When orthorhombic MoW3S4Se4 (space group Pmm2, orthorhombic) (at 0.5 GPa) is calculated with rev-vdW-DF2, the volume is 19.0 Å³/atom.
We ran r2SCAN on tetragonal RhRb4O5 (space group I4, tetragonal) and found that its volume is 19.8 Å³/atom.
When zinc-blende ZnS (at 5 GPa) is calculated with Stillinger-Weber (force field), the volume is 18.9 Å³/atom. In the lab, ZnS (F-43m) at ambient pressure shows a volume of 19.84 Å³/atom (diffraction).
We ran r2SCAN on Hf2GeWN6 (space group R3) and found that its volume is 11.5 Å³/atom.